Computed values

With r2SCAN, we obtain for Co2Mn3Si (space group Fd-3m) a maximum local moment m_max of 3.59 Bohr magnetons, a net magnetization of 0.06 T, an absolute value of the spin polarization at EF of 6 % and an energy advantage of parallel spin alignment over the best alternative arrangement of -91 meV per magnetic atom.
Calculations on MnLiO2 (space group P2_1/c) with r2SCAN+U yield a maximum local moment m_max of 3.37 Bohr magnetons, a net magnetization of 0.00 T and an energy advantage of parallel spin alignment over the best alternative arrangement of -19 meV per magnetic atom. Experimentally, MnLiO2 (Pmmn) has an ordered moment of 3.69 μB (for Mn, 11 K, neutron powder diffraction).
With r2SCAN, we obtain for V12Ge3P (space group Pmmm) (remark: the magnetic order is undecided) a maximum local moment m_max of 0.07 Bohr magnetons, a net magnetization of 0.04 T, an absolute value of the spin polarization at EF of 16 % and an energy advantage of parallel spin alignment over the best alternative arrangement of 0.0 meV per magnetic atom.
With r2SCAN+rVV10, we obtain for OsLa6Te2 (space group P-62m) a maximum local moment m_max of 0.15 Bohr magnetons, a net magnetization of 0.00 T, an absolute value of the spin polarization at EF of 17 % and an energy advantage of parallel spin alignment over the best alternative arrangement of 11 meV per magnetic atom.
Calculations on Al3CO2 (space group P3) with r2SCAN+rVV10 (remark: the magnetic order is undecided) yield a maximum local moment m_max of 0.05 Bohr magnetons, a net magnetization of 0.02 T and an absolute value of the spin polarization at EF of 11 %.
Calculations on Cu3GeO5 (space group P6_3/mmc) with r2SCAN yield a maximum local moment m_max of 0.62 Bohr magnetons, a net magnetization of 0.33 T, an absolute value of the spin polarization at EF of 100 % and an energy advantage of parallel spin alignment over the best alternative arrangement of 13 meV per magnetic atom.
Calculations on Hf2Y2N3 (space group R-3m) with r2SCAN (remark: the magnetic order is undecided) yield a maximum local moment m_max of 0.07 Bohr magnetons, a net magnetization of 0.06 T and an absolute value of the spin polarization at EF of 9 %.
With r2SCAN+U, we obtain for 9R-MnBaO3 a maximum local moment m_max of 2.57 Bohr magnetons, a net magnetization of 0.00 T and an energy advantage of parallel spin alignment over the best alternative arrangement of -64 meV per magnetic atom. When MnBaO3 (hexagonal, P63/mmc) is measured, the ordered moment is 3 μB (for Mn, 1.8 K).